Simulation summary

formula	symmetry	case	measured	method	remark	result
YbLaSe2S	Cmc21	uniaxially strained by +2.25% along [010]	-	GGA-PBEsol	4f levels left out	harmonic mean of the directional hole effective masses 0.477 m0; energy relative to the unstrained structure 2.078 meV atom⁻¹; applied uniaxial stress (σ > 0 for tension) 1.249 GPa
Au3SrGe	I4mm	-	Au3SrGe (P4/nmm): volume 21.63 Å³/atom (295 K, diffraction)	r²SCAN	-	average volume per atom 22.3 Å³/atom
Cd2MgTe3	Cc	antisite tellurium on the cadmium sublattice (Te_Cd), 4a position (0.0, 0.42, 0.0), optimal growth conditions for forming this defect	-	r²SCAN+rVV10 with HSE06 band edges	-	formation energy (charge +2, Fermi level at VBM) 0.88 eV; formation energy (charge +1, Fermi level at VBM) 1.11 eV; formation energy (charge 0, Fermi level at VBM) 1.76 eV; formation energy (charge -1, Fermi level at VBM) 3.21 eV; formation energy (charge -2, Fermi level at VBM) 4.75 eV
LaKP2S6	P21/c	-	-	r²SCAN	-	B_0 25 GPa
Ni2PuSi2	I4/mmm	-	-	r²SCAN+rVV10	-	average volume per atom 14.8 Å³/atom
2H delafossite copper aluminum oxide	-	-	CuAlO2 (rhombohedral delafossite, R-3m): highest zone-centre phonon 767.2 cm⁻¹ (Raman spectroscopy)	r²SCAN+D3(BJ)-ATM	without LO-TO splitting	ω_max(Γ) 869 cm-1
Al8GeO14	Pmc21	(110) surface	-	r²SCAN	-	WF 6.98 eV
Ag3Ge	I4/mmm	-	-	r²SCAN, with independent particles	-	extinction coefficient k of the film at 193 nm 1.68; film RI at 193 nm 1.12